Calculated properties

## A15 Zr3Au in Pm-3n
LAK results
theoretical energy gap: 0.00 eV
measured: band gap 0 eV (a metal, no gap)

## GaAlV2O6 in R3
r²SCAN+U shifted to the HSE06 gap results
refractive index in the long-wavelength limit: 2.04
high-frequency relative permittivity: 4.18
index of refraction at 589 nm: 2.11
long-wavelength Δn: 0.031
birefringence value (Δn) at λ = 589 nm: 0.036
Abbe number: 17

## Ba2Pt3AgIn4 in P-4m2
r2SCAN results
free-carrier plasma energy without interband screening: 3.93 eV
minimum unscreened plasma energy over polarizations: 3.05 eV
lowest plasmon excitation energy: 10.37 eV
plasmonic figure of merit −ε′/ε″ at 633 nm: 0.49
solar absorptance αs (opaque): 37 %
VLT (10 nm film): 33 %

## FrLiCdTe2 in I-4m2
r²SCAN+rVV10 shifted to the HSE06 gap results
refractive index in the long-wavelength limit: 2.39
high-frequency relative permittivity: 5.71
index of refraction at 589 nm: 2.62
long-wavelength Δn: 0.027
birefringence value (Δn) at λ = 589 nm: 0.032
photon energy hν at the 1 per micron onset of direct absorption: 2.30 eV

## CoTa2S6 in C2/m
r²SCAN+rVV10 results
mean atoms-in-molecules (AIM) basin volume for Co: 12.0 Å³
mean atoms-in-molecules (AIM) basin volume for Ta: 11.7 Å³
mean atoms-in-molecules (AIM) basin volume for S: 22.7 Å³

## beta-Cu2HgI4 in I-42m, uniaxial [001] strain of +3%, laterally clamped
PBEsol results
E_strained − E_unstrained: 2.061 meV/atom
uniaxial normal stress (compression negative): 0.678 GPa

## Eu2BrClF2 in P4mm, T = 600 K
r2SCAN results
lattice contribution to the thermal conductivity parallel to a: 1.3 W/(m K)
phonon thermal conductivity along b: 1.3 W/(m K)
c-axis lattice thermal conductivity: 0.64 W/(m K)

## Rb3(O2)2F in Immm
r2SCAN results
B0: 24 GPa

## Nb4S5Se3 in P3m1
LDA results
remark: doubtful: it includes the strain energy of another functional's geometry
formation enthalpy: -1.06 eV per atom

## Ta2Nb2TiC5 in R3m
SOGGA results
mean density of states in a window of roughly ±0.4 eV centred on EF: 0.330 states/eV per atom

## CuAu-ordered InGaP2 in P-4m2
r²SCAN + SOC results
Seebeck coefficient at zero doping and T = 900 K: -375 uV/K

## CsSrCuF6 in Imma
r2SCAN results
VB1–VB2 splitting in the spin channel of the VBM: 0.36 eV

## Ge3(PO4)F3 in P1, holes
HSE06 + SOC results
max. power factor/τ (T = 300 K): 10 ×10¹⁰ W/(m K² s)
max. power factor/τ (T = 600 K): 21 ×10¹⁰ W/(m K² s)
max. power factor/τ (T = 900 K): 25 ×10¹⁰ W/(m K² s)

## Ba2ScO3F in I4mm, Cr_Sc
r²SCAN with HSE06 band edges results
E(+3/+2) - E_VBM: 0.84 eV
E_CBM - E(+3/+2): 4.20 eV
E(+2/+1) - E_VBM: 1.49 eV
E_CBM - E(+2/+1): 3.54 eV
E(+1/0) - E_VBM: 2.10 eV
E_CBM - E(+1/0): 2.94 eV

## Na2HP3O9 in P-1
r2SCAN results
bandgap pressure coefficient αP: 73.1 meV/GPa
theoretical dE_g/d ln V: -2.22 eV
theoretical derivative of the smallest direct gap with respect to ln V: -2.43 eV
bulk modulus: 30.3 GPa

## Be2Mg2Se3Te in R3m
PBEsol results
theoretical Eg^dir: 1.024 eV

## Ta2CN in Cmc2_1
OFR2 results
theoretical energy gap: 0.00 eV

## Cs2MnSnBr6 in Fm-3m
r²SCAN+U+rVV10 results
Vzz at the Cs nucleus: 0.00 ×10²¹ V/m²
Vzz at the Mn nucleus: 0.00 ×10²¹ V/m²
Vzz at the Sn nucleus: -0.21 ×10²¹ V/m²
asymmetry parameter η of the Sn EFG tensor: 0.00
Vzz at the Br nucleus: 22.0 ×10²¹ V/m²
asymmetry parameter η of the Br EFG tensor: 0.00

## K2Mg2O3 in P2_1/c
r2SCAN results
effective mass of electrons: 0.41 m₀

## TaCo5 in Cmmm
r2SCAN results
total DOS at the Fermi energy calculated with SOC: 0.59 per eV per atom
E_coh (SOC): 5.12 eV per atom

## YScO3 in P63cm, electrons
r²SCAN + SOC results
900 K Seebeck coefficient when doped to 1e+18 carriers per cubic centimeter: -735 uV/K
900 K Seebeck coefficient when doped to 1e+19 carriers per cubic centimeter: -536 uV/K
900 K Seebeck coefficient when doped to 1e+20 carriers per cubic centimeter: -338 uV/K
900 K Seebeck coefficient when doped to 1e+21 carriers per cubic centimeter: -143 uV/K

## Mg4Ir8Al3Si in Pm-3m
PBEsol results
remark: without LO-TO splitting
highest optical phonon frequency at Γ: 408 1/cm

## Fm-3m Rh(111) on Fm-3m Co2MnGa(111)
r²SCAN+rVV10 results
interface separation energy: 4.84 J m-2
shortest interatomic distance across the interface: 2.42 Å
interfacial contact potential: 1.05 eV

## InPuCl5 in C2/c
r²SCAN+rVV10 results
effective mass of holes at 3° to the ab-plane normal: 2.6 m₀
hole effective mass at 3 degrees from the crystallographic a direction: 7.0 m₀
hole effective mass along the b axis: 8.2 m₀

## Ba2HTeF in I-4m2
r²SCAN+rVV10 results
effective mass of electrons: 0.66 m₀

## Y2LuCrO in P4/mmm, at 15 GPa
r2SCAN results
mean density of states in a window of roughly ±0.2 eV centred on EF: 0.743 states/eV per atom
spin polarization around the Fermi energy: 0.34 %
maximum spin magnetic moment on a single atom: 3.987 μB

## YScSbAsO8 in I-4m2
HISS results
theoretical Eg^dir: 5.792 eV

## W5Ag in Cmmm, under biaxial strain of +2% in the (001) plane, other dimensions fixed
MACE-MPA-0 (machine-learned potential) results
lowest zone-centre optic mode frequency (negative when imaginary): 58.12 1/cm

## Sr6SeS5 in C2/m
r2SCAN results
r2SCAN band gap without spin-orbit coupling: 2.83 eV

## CdRhF6 in R-3
r²SCAN shifted to the HSE06 gap results
refractive index perpendicular to the c axis at 589 nm: 1.81
c-axis refractive index at 589 nm: 1.96

## RhIrGaAl in F-43m
r2SCAN results
real part ε1 of the complex permittivity for 633 nm light: 3.3
imaginary part of the dielectric constant at a wavelength of 633 nm: 14

## BaCaMgSb2 in Cmc2_1, CB electrons
r²SCAN + SOC results
remark: The undoped crystal's own electrons and holes change the coefficient by 10 μV/K or more up to 10¹⁸ per cm³ at 600 K and up to 10¹⁹ at 900 K, and the second set's often at heavier doping and lower temperature too. Those values hang on the gap, and on giving electrons and holes the same relaxation time. r2SCAN usually makes a gap too narrow. HSE06 gives these bands a gap of 0.63 eV
max. power factor/τ (T = 300 K): 3.6 ×10¹⁰ W/(m K² s)
max. power factor/τ (T = 600 K): 10 ×10¹⁰ W/(m K² s)
max. power factor/τ (T = 900 K): 21 ×10¹⁰ W/(m K² s)